Computed values

formula & space group & observed & functional & electron-phonon coupling λ \\
\hline
NaSrAu4 & F-43m & - & linear response in PBEsol & 0.33 \\
La2Ni2In & Cmmm & La2Ni2In (P4/mbm): electron–phonon coupling constant 0.46 (single crystal, by McMillan's formula, McMillan equation) & linear response in PBEsol & 0.56 \\
IrAs2 & Pa-3 & - & linear response in r2SCAN & 1.77 \\
Ti2TcPt & Fm-3m & - & linear response in PBEsol & 0.55 \\
ScAu2Al & Fm-3m & electron–phonon coupling constant 0.77 (by McMillan's formula, inverted McMillan formula from Tc and the Debye temperature) & linear response in r2SCAN & 1.39 \\
RuB & P-6m2 & - & linear response in PBEsol & 0.22 \\
MnP-type WP & Pnma & electron–phonon coupling constant 0.453 (single crystal, by McMillan's formula, McMillan formula) & linear response in PBEsol & 0.44 \\
ThSc3PbBi3 & R3m & - & linear response in PBEsol & 0.15 \\
InPb & I41/amd & - & linear response in PBEsol & 1.16 \\
L10 TiGa & - & - & linear response in PBEsol & 0.35 \\
fluorite-type ScH2 & Fm-3m & - & linear response in PBEsol & 0.24 \\
Pd3Al2 & I4/mmm & - & linear response in PBEsol & 0.29 \\